First-principles data

## RuIr2Te6 [C2/m]
hybrid DFT (HSE06) results
average volume per atom: 23.4 A^3/atom

## MoRu2Ni [P-6m2], P = 1.5 GPa
WC results
average volume per atom: 13.2 A^3/atom

## La2Co4AlGe3 [P-4m2]
DFT (r2SCAN) results
average volume per atom: 17.3 A^3/atom

## La4N3 [I4/mmm]
DFT (r2SCAN) results
average volume per atom: 21.1 A^3/atom

## Ba3W2N6 [I4/mmm]
hybrid DFT (HSE06) results
average volume per atom: 16.5 A^3/atom

## CdBe2ZnS4 [P3m1]
SevenNet-l3i5 (machine-learned potential) results
average volume per atom: 18.4 A^3/atom

## Mg2AgAl2 [C2/m]
DFT (r2SCAN) results
average volume per atom: 18.5 A^3/atom

## titanium trialuminide (TiAl3) [I4/mmm]
DFT (r2SCAN) results
average volume per atom: 15.6 A^3/atom

## Cs2AgTaS4 [Fddd]
r2SCAN+rVV10 results
average volume per atom: 31.8 A^3/atom
measured: volume = 32.40 Å³/atom (diffraction)

## Sr2CuTaO6 [Fm-3m]
r2SCAN+U results
average volume per atom: 12.2 A^3/atom

## V6ON5 [I4/mmm]
DFT (r2SCAN) results
average volume per atom: 10.0 A^3/atom

## Co6Zn3Si2Ge [Cmmm]
HISS results
average volume per atom: 10.8 A^3/atom